Benchmark for NiSe2 (Pa-3)

Density. Calculations give 7.46 g/cm³ with LDA, 7.253 g/cm³ with PBEsol and 7.054 g/cm³ with r2SCAN+rVV10. Measurements give 6.7 g/cm³ (penroseite, from X-ray cell), 6.72 g/cm³ (pyrite, powder, 298 K, pycnometry) and 6.7948 g/cm³ (300 K).

Volume. Calculations give 16.51 Å³/atom with PET-OMAD-S (machine-learned potential), 18.17 Å³/atom with rVV10, 16.07 Å³/atom with LDA, 17.52 Å³/atom with PET-OMat-S (machine-learned potential), 17.45 Å³/atom with PBE, 17.34 Å³/atom with MACE-MPA-0 (machine-learned potential), 17 Å³/atom with r2SCAN+rVV10 and 16.53 Å³/atom with PBEsol. In the lab it is 17.67 Å³/atom (diffraction) and 17.65 Å³/atom (diffraction).

Entropy at 300 K. Calculations give 101.8 J/(K mol NiSe2) with PBEsol and 100.7 J/(K mol NiSe2) with PET-OMAD-S (machine-learned potential). Experiment gives 24.74 cal/(mol K) (standard entropy, pyrite, powder, 298.15 K, calorimetry).

Heat capacity at 300 K. Calculations give 73.65 J/(K mol NiSe2) with PBEsol and 72.96 J/(K mol NiSe2) with PET-OMAD-S (machine-learned potential). Measurements give 18.04 cal/(mol K) (heat capacity, pyrite, powder, 298.15 K, calorimetry), 74.5 J/(mol K) (heat capacity, 298.15 K) and 74.5 J/(mol K) (heat capacity, 298 K).

Formation energy. Calculations give -0.282 eV/atom with r2SCAN+rVV10 and -0.211 eV/atom with rVV10. Measurements give -115.5 kJ/mol, or -0.399 eV/atom (formation enthalpy, 298.15 K, direct reaction calorimetry), -108.9 kJ/mol, or -0.3762 eV/atom (formation enthalpy, 298 K, quoted from Gmelin's Handbook of Inorganic Chemistry) and -109 kJ/mol, or -0.376 eV per atom (formation enthalpy, at 298 K).

Lattice constant a. Calculations give 5.778 Å with LDA, 5.887 Å with r2SCAN+rVV10 and 5.832 Å with PBEsol. In the lab it is 5.96 Å (pyrite).